Calculated properties

formula & space group & case & functional & remark & S(298.15 K) [J/(mol K)] & measured \\
\hline
IrNi & P4/mmm & - & PET-OMAD-S (machine-learned potential) & - & 63.82 & - \\
MgSi₂ & R3̄m & - & DFT-r2SCAN & - & 75.60 & - \\
TaNiSi4 & R-3m & - & DFT-PBEsol & - & 150.12 & - \\
Sr₃S₂Se & P3̄m1 & - & PET-OMAD-S (machine-learned potential) & - & 220.98 & - \\
anatase TiO2 & I41/amd & - & PET-OMAD-S (machine-learned potential) & - & 52.53 & standard entropy = 49.9 J/(mol K) (anatase, 298 K) \\
strontiofluorite (SrF₂) & - & started as Pnma & PET-OMAD-S (machine-learned potential) & doubtful: a label or description may not fit the structure that was computed & 83.79 & standard entropy = 82.1 J/(mol K) (298 K) \\
SiGe & P3̄m1 & - & DFT-r2SCAN & - & 49.64 & - \\
Ir & R3̄m & - & DFT-r2SCAN & - & 36.71 & Ir (Fm-3m): standard entropy = 35.5 J/(mol K) (298.15 K, evaluated compilation) \\
BaSr₃S₄ & P4/mmm & - & DFT-r2SCAN & - & 284.64 & - \\
CaLaS₂ & P4/mmm & - & DFT-PBEsol & - & 121.96 & - \\
alpha-B & - & - & DFT-PBEsol & - & 5.286 & B (phase not stated): standard entropy = 1.403 cal/(mol K) (298 K, crystalline boron) \\
NbGe₂ & I4/mmm & - & DFT-PBEsol & - & 93.30 & - \\
Cd2SnS3 & P-3m1 & - & PET-OMAD-S (machine-learned potential) & - & 239.64 & - \\
HfZrGe2 & P4/mmm & - & DFT-PBEsol & - & 129.36 & - \\
MgLaAuP₂ & P3m1 & - & DFT-PBEsol & - & 167.15 & - \\
trigonal BaSi2 & P-3m1 & - & DFT-r2SCAN & - & 94.92 & - \\
Pb₃SeTe₂ & P3̄m1 & - & PET-OMAD-S (machine-learned potential) & - & 331.14 & - \\
BaS & P6₃/mmc & - & DFT-r2SCAN & - & 78.24 & BaS (Fm-3m): standard entropy = 78.2 J/(mol K) (298.15 K, evaluated compilation) \\
BC8 Si & - & at 2 GPa & DFT-PBEsol & doubtful: the cell may not be fully relaxed & 22.15 & Si (Fd-3m) at ambient pressure: standard entropy = 18.83 J/(mol K) (298.15 K) \\
TeO₃ & R3̄c & at 4 GPa & DFT-r2SCAN & - & 59.12 & TeO3 (R-3c) at ambient pressure: standard entropy = 63.48 J/(mol K) (298 K) \\
CaAgP & P63/mmc & - & PET-OMAD-S (machine-learned potential) & - & 105.45 & - \\
RuB & P6̄m2 & - & DFT-r2SCAN & - & 31.54 & - \\
quartz (SiO₂) & P3₂21 & at 3 GPa & DFT-PBEsol & - & 42.06 & SiO2 (α-quartz, P3121) at ambient pressure: standard entropy = 41.5 J/(mol K) (298.15 K) \\
InBPAs & P3m1 & - & DFT-PBEsol & - & 103.44 & - \\